DFT results

hexagonal magnesium boron nitride [P6₃/mmc] was studied in a hybrid's calculation of manganese's light (HSE06 ΔSCF on r²SCAN+U's structure, scaled to measurement), where its Mn²⁺ emission energy equals 2.055 eV.
CaWO4 [I41/a] was studied in a hybrid's calculation of manganese's light (HSE06 ΔSCF on r²SCAN+U's structure, scaled to measurement), where its Mn²⁺ emission energy equals 2.308 eV.